First-principles data

compound	symmetry	case	method	remark	result	observed
KMoS2	P-1, triclinic	-	r²SCAN	-	volumetric mass density 4.23 g/cc; crystal binding energy relative to isolated atoms 4.14 eV/atom	-
mixed 1:1:1 As:F:Sb monolayer on Ge(111) (full coverage, ε = +3%)	-	-	GGA-PBEsol	-	E_graft -0.255 eV per site	-
O3-NaCoO2	R-3m, rhombohedral	at 5 GPa	GGA-PBEsol	-	lowest optical phonon frequency at Γ (imaginary shown as negative) 216.6 cm⁻¹; average κL at room temperature 42.48 W/(m·K); κph(300 K) perpendicular to the c axis 55.43 W/(m·K); κL along the c axis at room temperature 16.58 W/(m·K); average lattice thermal conductivity of the isotopically pure crystal at room temperature 42.51 W/(m·K)	NaCoO2 (R-3m) at ambient pressure: thermal conductivity 37 W/(m K) (in the basal plane, 300 K)
hexagonal NbB2	-	at 4 GPa	GGA-PBEsol	-	ΔV/V0 -1.286 %	-
Ca2In5Si	P4/mmm, tetragonal	-	r²SCAN	-	ΔHf -0.3 eV/atom	-
CsTlCl4	I41/a	-	r²SCAN+rVV10	-	maximum zone-center phonon frequency without the nonanalytic correction 287 cm⁻¹; Raman shift of the strongest line from 120 to 400 cm⁻¹ 284 cm⁻¹; Raman efficiency of the most intense line between 120 and 400 cm⁻¹ 423.6 10⁻⁹ per cm and steradian; total Raman scattering efficiency in the 120–400 cm⁻¹ range (excluding LO modes) 509.6 10⁻⁹ per cm and steradian; fraction of the full spectrum's integrated Raman intensity due to the strongest line from 120 to 400 cm⁻¹ 38 %	-
B1 ZrN	-	-	DFT-LDA	without LO-TO splitting	top zone-centre optical mode 512 cm⁻¹	-
KPF6	F-43m, cubic	-	PBE0	-	ΔHf -2.9 eV/atom	KPF6 (phase not stated): formation enthalpy -2350.6 kJ/mol, or -3.0453 eV/atom
Ag5Fe3Al2S10	Pm, monoclinic	-	r²SCAN	-	largest atom-resolved magnetic moment 3.44 μ_B; volume magnetization μ0M 0.00 T; ferromagnetic stabilization energy relative to the lowest competing magnetic order -407 meV per magnetic atom	-
EuRhH3	Pm-3m, cubic	-	r²SCAN	-	shear modulus of elasticity 46 GPa; elastic modulus 123 GPa	-
Ba2ZrSe4	I4/mmm	-	r²SCAN+rVV10	-	volumetric mass density 5.18 g/cc; crystal binding energy relative to isolated atoms 5.08 eV/atom	-
InAuPdSn	P3m1, trigonal	-	GGA-PBEsol	-	lowest optical phonon frequency at Γ (imaginary shown as negative) 83.50 cm⁻¹; basal-plane ρe-ph at room temperature 9.537 μΩ-cm; phonon-limited resistivity along the c axis at room temperature 21.25 μΩ-cm; e-ph coupling constant 0.550; electron MFP at room temperature 9.082 nm	-
Hf2Ir	I4/mcm, tetragonal	-	r²SCAN	-	cell volume per atom 20 Å³/atom	-
Li2MnAgP2	P4_2/mcm, tetragonal	-	r²SCAN	-	volumetric mass density 4.01 g/cc; E_compound − E_competing phases 84 meV per atom; crystal binding energy relative to isolated atoms 3.17 eV/atom; density of states at the Fermi level 0.17 per eV per atom	-
HfZrSe2Te2	P2/m, monoclinic	nanosheet, 2 layers	rVV10	-	energy of cleavage 0.4 J m⁻²	-
BeSO4	I-4, tetragonal	-	GGA-PBEsol	-	cell volume per atom 12 Å³/atom	volume 11.59 Å³/atom (diffraction)
Li2CaSi	Pmmn, orthorhombic	-	r²SCAN	-	magnetic moment per atom 0.0 μB/atom	-
SbTe2	C2/m, monoclinic	-	r²SCAN	-	volumetric mass density 5.97 g/cc; E_compound − E_competing phases 36 meV per atom; crystal binding energy relative to isolated atoms 2.43 eV/atom	-
K2AgAs	Cmcm, orthorhombic	-	r²SCAN+D3(BJ)	-	calculated band-gap energy 1.5 eV	-
LiGaAl	Cmcm, orthorhombic	-	GGA-PBE	-	ΔHf -0.2 eV/atom	-
PbHgF6	R-3, rhombohedral	-	r²SCAN+rVV10	-	calculated band-gap energy 1.9 eV	-
Ti2BeSi2	Immm, orthorhombic	-	GGA-PBE	-	magnetic moment per atom 0.0 μB/atom	-
B2PSb	R3m	-	GGA-PBEsol	-	cell volume per atom 15 Å³/atom	-
MnFeO3	P1, triclinic	-	r²SCAN	-	calculated band-gap energy 0.0 eV	-
ReNi4	I4/m, tetragonal	-	r²SCAN	-	volumetric mass density 12.53 g/cc; crystal binding energy relative to isolated atoms 5.26 eV/atom; density of states at the Fermi level 0.525 per eV per atom	-
Sr4Ni11O25	P-1, triclinic	-	r²SCAN+rVV10	-	largest atom-resolved magnetic moment 1.46 μ_B; volume magnetization μ0M 0.00 T; ferromagnetic stabilization energy relative to the lowest competing magnetic order -8 meV per magnetic atom	-
Sr3MgCoO6	R-3c, rhombohedral	u: 6.0, double counting: following, kelvin: 600	PBEsol+DMFT at 600 K with U = 6 eV	-	DMFT magnetic-ion character of the band-edge states (lesser of the two edge values, 0 if there is no gap or a broad band defines it) 77 %	-
ε-TiH2	-	-	r²SCAN	-	mean density of states in a window of roughly ±0.2 eV centred on EF 0.322 states/eV per atom; mean Fermi velocity ⟨vF⟩ 2.860 10⁵ m/s; directionally averaged bare plasma frequency 3.256 eV; unscreened plasma energy in the basal plane 3.181 eV; ħω_p,c 3.401 eV; product of resistivity and electron mean free path, averaged over directions 16.09 10⁻¹⁶ Ω m²	-
InGa3Se4	Cm, monoclinic	nanosheet, 1 layer	PBE+D3(BJ)	-	energy of cleavage 0.3 J m⁻²	-
BaTi2SnO6	P4mm, tetragonal	-	r²SCAN	-	bulk elastic modulus 61 GPa	-
Hf4Nb5H7	I4mm, tetragonal	-	r²SCAN	-	charge-current spin polarization Pj (majority spin positive) 0.0 %; smallest principal value of the plasma frequency tensor 1.85 eV; ωp (maximum over directions) 5.42 eV; resistivity scaling figure of merit ρ0 × λ 9.6 10⁻¹⁶ Ω m²; ρλ along the best axis 6.9 10⁻¹⁶ Ω m²; (ρλ)_max (worst axis) 42.3 10⁻¹⁶ Ω m²	-
Ho5Ni3Be	C2/m	-	r²SCAN	4f moments left out	magnetic moment per atom 0.1 μB/atom	-